Simulation summary

Experiment gives SnS2 (P-3m1) a thermal conductivity of 3.45 W/(m K) (nanostructure, 16 nm, in the basal plane, 295 K, microfabricated thermoelectric measurement platform).
Task: estimate the r²SCAN+D3(BJ) result for 2H-stannic sulfide (-3% equibiaxial strain in (0001)).
Answer: lowest optical phonon at the zone centre (negative if imaginary) 212.3 cm⁻¹, mean lattice thermal conductivity at 300 K 16.06 W/(m K), lattice thermal conductivity across the c axis at 300 K 22.99 W/(m K), lattice thermal conductivity along the c axis at 300 K 2.208 W/(m K) and mean lattice thermal conductivity at 300 K with a single isotope of each element 16.65 W/(m K)

Task: estimate the r²SCAN with HSE06 band edges result for V on Zr's site in Pb2ZrTiO6 (space group R3m).
Answer: unpaired electrons (charge +1) 0.00, unpaired electrons (charge 0) 1, unpaired electrons (charge -1) 2 and unpaired electrons (charge -2) 3

Q: What does r²SCAN+SOC give for SrMg2MoN4 (space group Pmn21)?
A: The r2SCAN gap with the coupling is 3.18 eV.

Q: What does OFR2 give for the rubidium calcium cadmium oxide Rb₂CaCd₂O₄ (space group C2/m) (remark: doubtful)?
A: The hole mass (harmonic mean over directions) is 1.899 m_e.

Q: What does OFR2 give for a neutral indium interstitial in indium cobalt fluoride InCoF₆ (space group R3̄) (32-atom supercell)?
A: The spin polarisation near the Fermi level is -98.42 %, the net spin moment of the cell is 13 μB and the largest spin moment on one atom is 2.957 μB.

Q: What does PET-MAD-S 1.6 (machine-learned potential) give for Ge4SSeTe2 (space group R3m) (at 3 GPa)?
A: The lowest optical phonon at the zone centre (negative if imaginary) is 56.41 cm⁻¹.

Q: What does hybrid DFT (HSE06) give for the calcium silver zinc silicide CaAgZnSi₂ (space group I4̄m2) (-1.5% equibiaxial strain in (001))?
A: The volume is 18.2 Å³/atom.

Task: estimate the DFT (r2SCAN) result for Sc5TaC4 (space group C2/m).
Answer: reflectance (450 nm) 32 %, reflectance (550 nm) 42 %, reflectance (633 nm) 50 % and reflectance (650 nm) 51 %